Compound & Symmetry & Case & lab value & Theory & Remark & Result \\
\hline
Na$_{3}$NbOF$_{6}$ & P2$_{1}$2$_{1}$2$_{1}$ & - & - & r²SCAN & - & E_above_hull 0.0 meV per atom; cohesive energy E$_{c}$ 4.79 eV per atom; crystal density 3.58 g cm⁻³ \\
amorphous Si$_{0.37}$Ti$_{0.32}$Nb$_{0.31}$O$_{2.155}$ & - & - & - & r²SCAN+rVV10 & a learned potential made the glass & mass per unit volume 3.427 g cm⁻³; E-modulus 67.801 GPa; average coordination number of the cations 4.781; mean bond distance 1.821 Å; ΔE$_{form}$ -2.999 eV per atom \\
NH$_{4}$Be$_{2}$(BO$_{3}$)F$_{2}$ & R3 & n-type conduction & - & HSE06 + SOC & - & maximum power factor per unit relaxation time (PF/τ) at 300 K 3.2 ×10¹⁰ W/(m K² s); maximum power factor per unit relaxation time (PF/τ) at 600 K 8.9 ×10¹⁰ W/(m K² s); maximum power factor per unit relaxation time (PF/τ) at 900 K 16 ×10¹⁰ W/(m K² s) \\
spinel Ni$_{3}$S$_{4}$ & - & - & volume 16.05 Å³/atom (diffraction) & PBE & - & mean atomic volume 15.1 Å³ per atom \\
K$_{3}$LaTb$_{2}$S$_{6}$ & C2/m & - & - & SCAN+rVV10 & - & total magnetic moment per atom 1.00 μB/atom \\
MgZn$_{3}$O$_{4}$ & Pmn2$_{1}$ & - & - & r²SCAN & - & ΔE$_{f}$ -1.95 eV per atom \\
Mo$_{0.5}$W$_{0.5}$S$_{2}$/WSi$_{2}$N$_{4}$ heterobilayer & - & - & - & r²SCAN+rVV10 & - & interlayer adhesion energy 20.44 meV/Å²; interlayer distance 3.324 Å; interfacial dipole step ΔV 0.128 eV \\
YMg$_{2}$Pd$_{4}$Sn & R-3m & - & - & r²SCAN & - & spectral extent of optical hyperbolicity 0.00 eV; mean imaginary part of the interband dielectric function from 800 to 2500 nm 36 \\
HgSn$_{2}$ZnSe$_{4}$ & C2/m & - & - & SevenNet-l3i5 (machine-learned potential) & doubtful: it relaxed to a cell whose proportions differ from the given one's by over 8% & min. optical phonon freq. at Γ (imag. as negative) -65.24 cm^-1 \\
La$_{2}$Ru$_{3}$Sn$_{5}$ & Ibam & - & - & r²SCAN & - & ΔE$_{f}$ -0.52 eV per atom \\
PtCo4Ni3 & Pmm2 & - & - & MGGAC & - & total magnetic moment per atom 1.26 μB/atom \\
K$_{2}$ZrGe$_{2}$O$_{7}$ & C2/c & antisite zirconium on the germanium sublattice & - & HSE06 & - & (+1/0) thermodynamic transition level above the valence band edge 0.92 eV; donor ionization energy (+1/0) 5.02 eV; (0/−2) thermodynamic transition level above the valence band edge 4.96 eV; (0/−2) thermodynamic transition level below the conduction band edge 0.98 eV \\
K$_{4}$Ba$_{2}$Y$_{2}$Se$_{6}$IBr & Pm & - & - & r²SCAN & - & mean atomic volume 33.5 Å³ per atom \\
GeSb2Te4 & Pbam & - & - & r²SCAN + SOC & The undoped crystal's own electrons and holes change the coefficient by 10 μV/K or more up to 10¹⁸ per cm³ at 300 K, up to 10²⁰ at 600 K and up to 10²⁰ at 900 K, and the second set's often at heavier doping and lower temperature too. Those values, of which some even have their sign reversed, hang on the gap, and on giving electrons and holes the same relaxation time. r2SCAN usually makes a gap too narrow. HSE06 gives these bands a gap of 0.38 eV & Seebeck coefficient S (undoped, DOS scattering, 300 K) -268 μV K⁻¹; Seebeck coefficient S (undoped, DOS scattering, 600 K) -138 μV K⁻¹; Seebeck coefficient S (undoped, DOS scattering, 900 K) -92 μV K⁻¹ \\
α-Al$_{2}$O$_{3}$ & - & carbon–carbon defect pair (C$_\text{O}$–C$_\text{Al}$) & - & HSE06 & the host may rearrange around C_Al–C_O(+7); C_Al–C_O(+7) may not be converged; C_Al–C_O(+5) may not be converged; the host may rearrange around C_Al–C_O(+5); a level of C_Al–C_O may be missing & (+7/+5) thermodynamic transition level above the valence band edge 0.03 eV; (+7/+5) thermodynamic transition level below the conduction band edge 8.07 eV \\
BiPt$_{2}$O$_{6}$ & P-31m & - & - & r²SCAN & - & spectral extent of optical hyperbolicity 0.08 eV; mean imaginary part of the interband dielectric function from 800 to 2500 nm 6.7 \\
InGeTaO6 & P-31c & - & - & r²SCAN & - & energy separation between the two highest valence bands 0.00 eV \\
RbCuAl(PO$_{4}$)$_{2}$ & P2$_{1}$/c & - & - & r²SCAN & - & E_above_hull 0.0 meV per atom; cohesive energy E$_{c}$ 5.32 eV per atom; crystal density 3.69 g cm⁻³ \\
Al2Si2O7 & C2/m & - & - & r²SCAN & - & bulk modulus K 195 GPa \\
La2Ni4AuSi3 & P-4m2 & - & - & r²SCAN & - & optical dielectric constant (real part, 633 nm) -2.7; ε″(633 nm) 19 \\
Mg$_{2}$NbMoO$_{6}$ & R3 & at T = 300 K & - & r²SCAN+U & - & frequency below which phonons contribute 50% of κ$_{L}$ in 100 nm grains 101 cm^-1; frequency below which phonons contribute 90% of κ$_{L}$ in 100 nm grains 213 cm^-1 \\
ScIr$_{2}$SiB & I4mm & - & - & r²SCAN & - & Sc 3d partial density of states at the Fermi level per eV per Sc atom 0.41; Ir 5d partial density of states at the Fermi level per eV per Ir atom 0.20; Si 3p partial density of states at the Fermi level per eV per Si atom 0.14; B 2p partial density of states at the Fermi level per eV per B atom 0.097 \\
BaYAgTe3 & Cmcm & at 300 K & - & r²SCAN+rVV10 & - & cubic force at classical thermal amplitudes (% of harmonic) 22; four-phonon scattering as a percentage of all scattering of heat-carrying phonons 12; coherences' conductivity κ$_{C}$ as a percentage of total lattice thermal conductivity 8 \\
BaPr$_{2}$CuO$_{5}$ & P4/mbm & (101)-oriented surface & - & r²SCAN+rVV10 & 4f levels left out & E$_{vac}$ − E$_{VBM}$ 3.55 eV \\